According to GGA-PBEsol, Ba4Mg3Li intermetallic (P4/mmm, tetragonal) has a volume of 39.7 Å³/atom.

At the LDA (VWN) level, barium lead strontium oxide (Ba2PbSrO4) (Cmmm, orthorhombic) (remark: doubtful: it includes the strain energy of another functional's geometry) shows an energy of mixing from Ba3SrO4 and Pb3SrO4 in the Cmmm structure of -6.489 meV/atom.

At the GGA-PBEsol level, MgGa2SnN4 (I-42m) (remark: doubtful) shows a static permittivity of 10.9.

According to r2SCAN with HSE06 band edges, O vacancy in pseudowollastonite (CaSiO3) (C2/c) (site 8f at 0.15 0.15 0.19) (remark: further charges may be stable) has a zero phonon line (electron capture at charge +1) of 3.50 eV, a relaxation energy (electron capture at charge +1) of 1.59 eV, a mean phonon energy (electron capture at charge +1) of 72 meV, a lower bound on the Huang Rhys factor (electron capture at charge +1) of 22.1, a classical barrier to nonradiative capture (electron capture at charge +1) of 0.58 eV and an emission peak if radiative (electron capture at charge +1) of 1.91 eV.

According to HSE, CuSe2 (copper diselenide) (Pa-3, cubic) has a computed band gap of 0.00 eV. Experiment gives it a band gap of 0 eV (a metal, no gap).

At the PET-MAD-S 1.6 (machine-learned potential) level, In4Al3P4Sb3 (R3m, rhombohedral) shows an energy of formation of -0.33 eV/atom.

At the r2SCAN+rVV10 level, cesium cerium holmium selenide (Cs2CeHo2Se6) (C2/m, monoclinic) (remark: 4f levels left out) shows an energy above hull of 20 meV/atom and a density of 5.31 g/cm³.

According to HSE12s, rhenium aluminum boride (ReAlB4) (P6/mmm, hexagonal) has an elastic constant C33 of 540.9 GPa, an elastic constant C44 of 45.82 GPa and a Poisson's ratio (Hill average) of 0.303.

At the r²SCAN level, titanium tantalum sulfide (TiTa4S10) (R3m, rhombohedral) (remark: the magnetic order is undecided) shows a largest atomic moment of 0.31 μB, a magnetisation of 0.10 T, a size of the spin polarisation at Fermi level of 48 % and a lead of parallel spins over the best other order of 0.0 meV per magnetic atom.

According to GGA-PBEsol, RbCuZnS2 (Cmme) (remark: doubtful) has a hole mass (harmonic mean over directions) of 1.351 m_e.

According to HSE, PbInS2Cl (P2_1/m, monoclinic) has a computed band gap of 2.31 eV.

At the r2SCAN+rVV10 and r2SCAN level, Mg2TeSe (P3m1) shows a strongest Raman line of 238 cm-1, a strongest Raman line percent of area of 41, a strongest Raman line efficiency of 67 ×10⁻⁹ per cm per sr, a total Raman efficiency of 170 ×10⁻⁹ per cm per sr and a mean electronic permittivity of 4.67.

At the r2SCAN+rVV10 level, C6H12PON3 (R3m) shows an electrons per atom (filled shells, O 2p) of 5.0, a band centre from the valence band top (filled shells, O 2p) of -3.47 eV, an electrons per atom (filled shells, N 2p) of 3.3 and a band centre from the valence band top (filled shells, N 2p) of -4.28 eV.

At the r²SCAN level, the (10-11) surface of copper zinc sulfide (CuZnS2) (R3m, rhombohedral) shows a surface energy of 0.64 J/m2.

According to r2SCAN + SOC, electrons in Sr2PO3N (Pnma) has a highest power factor over relaxation time (with a coefficient of at least 100 microvolt per K, 600 K) of 7.9 ×10¹⁰ W/(m K² s) and a highest power factor over relaxation time (with a coefficient of at least 100 microvolt per K, 900 K) of 15 ×10¹⁰ W/(m K² s).

According to r2SCAN+rVV10, WOBr4 (I4/m) has a field gradient Vzz (W) of -49.2 ×10²¹ V/m², a field gradient's asymmetry (W) of 0.00, a field gradient Vzz (O) of 0.51 ×10²¹ V/m², a field gradient's asymmetry (O) of 0.00, a quadrupole coupling size (O) of 0.314 MHz and a highest NQR line (O) of 0.094 MHz.